- Hg (A10, R-3m, 3 atoms per cell, hexagonal axes): cell volume V (experimental) 69.22 Å³
- GaN (P63mc, 4 atoms per cell): cell volume V (experimental) 45.73 Å³
- GdSF (PbFCl type, P4/nmm, 6 atoms per cell, X-ray powder diffraction): cell volume V (experimental) 100.5 Å³
- Ce3Cu4Sn4 (Immm, Z = 2, 12 K, powder diffraction): cell volume V (experimental) 468.7 Å³